Crystal & Space group & Theory & Result & measured \\
\hline
TiTeSe4 & C2/m & r²SCAN+rVV10 & energy above hull (E_hull) 28 meV/atom; crystal binding energy relative to isolated atoms 3.67 eV/atom; theoretical density 5.40 g cm⁻³; formation energy with SOC -0.624 eV/atom & - \\
NbLiRb₂S₄ & P1̄, No. 2 & r²SCAN+rVV10 & average volume per atom 27.8 Å^3/atom & volume 27.91 Å³/atom (diffraction) \\
ZnAgAsO₄ & I4̄, No. 82 & PBEsol+D3 & calculated lowest direct bandgap 1.494 eV & - \\
Zn₄Te₃Se & R3m, No. 160 & r2SCAN & calculated bandgap energy 1.14 eV & - \\